compound & space group & case & expt. & functional & remark & volume [Å³ per atom] \\
\hline
CdPdSm & P$\bar{6}$2m, hexagonal & - & - & r2SCAN meta-GGA & - & 22.2 \\
Co$_{2}$Ge$_{3}$Zr & I4/mmm, tetragonal & - & - & PET-OMat-S (machine-learned potential) & - & 15.6 \\
CaMgP$_{2}$Pt$_{2}$ & Pmc2$_{1}$, orthorhombic & - & - & r2SCAN meta-GGA & - & 18.3 \\
NiTi$_{3}$Zn$_{2}$ & P4mm, tetragonal & - & - & r2SCAN meta-GGA & - & 14.7 \\
CaGa$_{2}$Mg$_{2}$ & I4/mmm, tetragonal & - & - & HSE12s & - & 23.1 \\
Mg$_{23}$Sr$_{6}$ & Fm$\bar{3}$m, cubic & - & volume 28.60 Å³/atom (diffraction) & r2SCAN meta-GGA & - & 28.5 \\
Sc3NiRu2 & Cmmm & - & - & r2SCAN meta-GGA & - & 16.0 \\
Ba$_{3}$IrO$_{6}$ & Fm$\bar{3}$m, cubic & - & - & r2SCAN meta-GGA & - & 17.1 \\
Sc2Mg2Co & I4/mmm & - & - & r2SCAN meta-GGA & - & 20.1 \\
Ti4Mn & I4/m & - & - & r2SCAN meta-GGA & - & 15.6 \\
FeNb$_{3}$Ni & Fmmm, orthorhombic & - & - & DFT (PBEsol) & - & 15.2 \\
Mg2Sc6NO & Fm-3m & - & - & HSE06 hybrid DFT & - & 18.1 \\
AgCsO$_{2}$ & C2/c, monoclinic & - & - & HSE06 hybrid DFT & - & 24.9 \\
CaCuFeGe$_{2}$ & I$\bar{4}$m2, tetragonal & - & - & SevenNet-l3i5 (machine-learned potential) & not the ground state & 17.4 \\
scandia & C2/m, monoclinic & - & Sc2O3 (Ia-3): volume 11.92 Å³/atom (diffraction) & MACE-MPA-0+D3(BJ) (machine-learned potential) & - & 12.1 \\
Na5AuO2(CO3) & Pmm2 & - & - & r2SCAN meta-GGA & - & 15.4 \\
RhTc2O8 & C2/m & - & - & r2SCAN+rVV10 & - & 12.6 \\
F$_{5}$IrTi & R$\bar{3}$, rhombohedral & no spin & - & r2SCAN+U & - & 14.6 \\
2H-AlAuO$_{2}$ & - & - & - & DFT (PBEsol) & - & 11.1 \\
scandium vanadate & P2/c, monoclinic & at 3 GPa & ScVO4 (I41/amd) at ambient pressure: volume 11.79 Å³/atom (296 K, diffraction) & PET-OMAD-S (machine-learned potential) & - & 9.9 \\
Na$_{2}$NiO$_{4}$Pt & P2/m, monoclinic & - & - & r2SCAN+U & - & 10.8 \\
In3GaTe2SeS & Cm & - & - & r2SCAN+D3(BJ) & - & 31.4 \\
CoRhSiTi & Cmmm, orthorhombic & -1% biaxial strain in the (001) plane & - & DFT (PBEsol) & - & 12.3 \\
Cu$_{4}$Mg$_{3}$S$_{5}$Se$_{2}$ & R3m, rhombohedral & - & - & DFT (PBEsol) & - & 19.9 \\